Calculated properties

AM05 predicts that Ta3NbAsP3 [Cm] (remark: doubtful: it includes the strain energy of another functional's geometry) has an enthalpy of formation of -0.93 eV per atom.
r2SCAN+rVV10 gives KDyS2 [R-3m] an enthalpy of formation of -2.21 eV per atom.
r2SCAN+rVV10 gives BiInSeS2 [P21/m] an enthalpy of formation of -0.57 eV per atom.
SOGGA gives Ta2Cr3Co [R-3m] (remark: doubtful: it includes the strain energy of another functional's geometry) an enthalpy of formation of -0.13 eV per atom.
DFT (r2SCAN) predicts that Mg$_{2}$TaO$_{3}$ [C2/m] has an enthalpy of formation of -2.18 eV per atom.
DFT (r2SCAN) predicts that Hf$_{2}$Ti$_{3}$Ga$_{4}$ [Cmcm] has an enthalpy of formation of -0.50 eV per atom.
r2SCANh predicts that magnesium antimonide [P4$_{2}$/nmc] has an enthalpy of formation of -0.55 eV per atom. In experiments on Mg3Sb2 (P-3m1), the formation enthalpy is -68 kcal/mol.
SOGGA predicts that Nb$_{4}$Rh$_{4}$Sn$_{3}$Sb [P$\bar{4}$3m] has an enthalpy of formation of -0.48 eV per atom.
r2SCAN+rVV10 predicts that Mg2BrI3 [Pm] has an enthalpy of formation of -1.58 eV per atom.
DFT (r2SCAN) predicts that β-bismuth fluoride has an enthalpy of formation of -2.59 eV per atom. When it is measured, the formation enthalpy is -899.6 kJ/mol (solution calorimetry).
optB88-vdW gives Ba$_{2}$ZnAl [Imm2] an enthalpy of formation of -0.26 eV per atom.
r2SCAN+rVV10 predicts that SnSF$_{2}$ [P1] has an enthalpy of formation of -1.85 eV per atom.
DFT (r2SCAN) predicts that V$_{6}$MoRu$_{5}$ [Cmmm] has an enthalpy of formation of -0.32 eV per atom.
DFT (r2SCAN) predicts that Li$_{2}$BaMgTe$_{3}$ [C2/m] has an enthalpy of formation of -1.38 eV per atom.
DFT (LDA) predicts that PdCu$_{15}$ [P$\bar{6}$m2] (remark: doubtful: it includes the strain energy of another functional's geometry) has an enthalpy of formation of 0.01 eV per atom.
r2SCAN+rVV10 predicts that Li$_{3}$MgBiTe [R3m] has an enthalpy of formation of -0.83 eV per atom.